First-principles data

Task: estimate the a learned potential, harmonic, on a structure that the potential relaxed and DFT didn't result for SnIrZr in Pnma (element: Sn).
Answer: ratio of the lowest phonon gap's upper edge to its lower (1 if there is no gap) by a learned potential 1, zero-point energy by a learned potential 25.6 meV per atom, vibrational entropy at 298 K by a learned potential 114.0 J/(mol K), mean frequency of Sn's vibrations by a learned potential 156 cm⁻¹ and root-mean-square displacement of Sn along one axis at 298 K by a learned potential 0.078 Å

Task: estimate the PET-OMAD, harmonic, at constant volume, on a structure that the potential relaxed and DFT didn't result for Pb2AuPd in P-3m1.
Answer: harmonic heat capacity at 298 K by a learned potential 98.4 J/(mol K)

Q: What does DFT (PBEsol) give for C15 yttrium dialuminide (YAl2)?
A: The lowest optical phonon at the zone centre (negative if imaginary) is 159.1 cm⁻¹, the mean linear thermal expansion coefficient at 300 K is 11.30 10⁻⁶/K, the mean Grüneisen parameter at 300 K is 1.470, the heat capacity at constant pressure at 300 K is 70.68 J/(mol K) and the entropy at 298.15 K is 84.33 J/(mol K).

Measurements on Tc (P63/mmc) find a heat capacity of 24 J/(mol K) (298 K). Measurements on Tc (hcp, P63/mmc) find a linear thermal expansion coefficient of 8.2 10⁻⁶/K (298 K).
Q: What does PET-OMAD-S (machine-learned potential) give for face-centered cubic technetium (Tc)?
A: The mean linear thermal expansion coefficient at 300 K is 6.702 10⁻⁶/K, the mean Grüneisen parameter at 300 K is 1.898, the heat capacity at constant pressure at 300 K is 24.20 J/(mol K) and the entropy at 298.15 K is 35.80 J/(mol K).

Experimentally, LiGaTe2 (chalcopyrite, I-42d) at ambient pressure has a linear thermal expansion coefficient of 9.8 10⁻⁶/K (303 to 563 K, variable-temperature powder XRD).
Q: What does DFT (PBEsol) give for chalcopyrite lithium gallium telluride (LiGaTe2) in I-42d (under an applied pressure of 2 GPa)?
A: The lowest optical phonon at the zone centre (negative if imaginary) is 35.58 cm⁻¹, the mean linear thermal expansion coefficient at 300 K is 4.997 10⁻⁶/K, the mean Grüneisen parameter at 300 K is 0.416, the heat capacity at constant pressure at 300 K is 91.80 J/(mol K) and the entropy at 298.15 K is 151.00 J/(mol K).

Q: What does DFT (PBEsol) give for Mg2KRbF6 in Fm-3m?
A: The mean electronic relative permittivity is 2.165, the mean linear thermal expansion coefficient at 300 K is 18.87 10⁻⁶/K, the mean Grüneisen parameter at 300 K is 1.511, the heat capacity at constant pressure at 300 K is 222.9 J/(mol K), the entropy at 298.15 K is 249.5 J/(mol K) and the long-wavelength refractive index (mean over directions) is 1.472.

Q: What does a learned potential, harmonic, at constant volume, on a structure that the potential relaxed and DFT didn't give for Ta4ZrH5 in P2/m (element: H)?
A: The harmonic heat capacity at 298 K by a learned potential is 128 J/(mol K).

Q: What does PET-OMAD-S (machine-learned potential) give for ordered CoGe0.25Si0.75 in R3?
A: The lowest optical phonon at the zone centre (negative if imaginary) is 172.3 cm⁻¹, the mean linear thermal expansion coefficient at 300 K is 9.634 10⁻⁶/K, the mean Grüneisen parameter at 300 K is 1.864, the heat capacity at constant pressure at 300 K is 44.16 J/(mol K) and the entropy at 298.15 K is 44.90 J/(mol K).